DFT results

r²SCAN run on Ta4CuGe (I422) finished: bulk elastic modulus = 218 GPa
r²SCAN run on Li4GeS4 (Pnma) finished: bulk elastic modulus = 35 GPa
r²SCAN run on ScZrAu2Zn2 (P-3m1) finished: bulk elastic modulus = 113 GPa
r²SCAN run on Y3Zn4In2 (C2/m) finished: bulk elastic modulus = 72 GPa
r²SCAN+rVV10 run on RaBi2Mo4O16 (C2/c) finished: bulk elastic modulus = 52 GPa
r²SCAN+rVV10 run on C16H15N3 (P-1) finished: bulk elastic modulus = 12 GPa
r²SCAN run on rorisite (CaClF) finished: bulk elastic modulus = 56 GPa
r²SCAN run on ullmannite-type IrSbSe (P213) finished: bulk elastic modulus = 142 GPa
r²SCAN run on FeCoSb (F-43m) finished: bulk elastic modulus = 144 GPa
PET-OMat-S (machine-learned potential) run on ordered HgBeSe0.5Te1.5 (P3m1) finished: bulk elastic modulus = 43 GPa
r²SCAN run on YTiCo (P4/nmm) finished: bulk elastic modulus = 93 GPa
r²SCAN+rVV10 run on CsNdZnTe3 (Cmcm) finished: bulk elastic modulus = 21 GPa
PBE+D3 run on cubic VN finished: bulk elastic modulus = 338 GPa [measured: VN (Fm-3m): bulk modulus 267.7 GPa (film, from elastic constants measured by line-focus acoustic microscopy)]
PET-OMat-S (machine-learned potential) run on CsK5P2 (P3m1), on the lattice of RbK5P2 finished: bulk elastic modulus = 14 GPa
GGA-PBEsol run on ScAlO3 (Pbcn) finished: bulk elastic modulus = 143 GPa [measured: ScAlO3 (GdFeO3-type perovskite, Pnma): bulk modulus 218 GPa (isothermal, from high-pressure compression)]
r²SCAN run on Sc2Ga3Si2 (C2/m) finished: bulk elastic modulus = 93 GPa
PET-OMat-S (machine-learned potential) run on AgIr2CuAl4 (P4mm) finished: bulk elastic modulus = 136 GPa
SevenNet-l3i5 (machine-learned potential) run on CaCuO2 (Cmmm) finished: bulk elastic modulus = 109 GPa [measured: CaCuO2 (P4/mmm): bulk modulus 96 GPa]
GGA-PBEsol run on Zr8Al3In (Imm2) finished: bulk elastic modulus = 110 GPa
r²SCAN run on Ba3Al3Si2 (Cmcm) finished: bulk elastic modulus = 40 GPa
r²SCAN run on ScRhCu2 (P4/mmm) finished: bulk elastic modulus = 151 GPa
r²SCAN run on SrPd2S4 (P21/m) finished: bulk elastic modulus = 56 GPa
PET-MAD-S 1.6 (machine-learned potential) run on Sr2OPo (P4/nmm) finished: bulk elastic modulus = 48 GPa
PET-OMAD-S (machine-learned potential) run on MgGeN2 (I-42d) finished: bulk elastic modulus = 151 GPa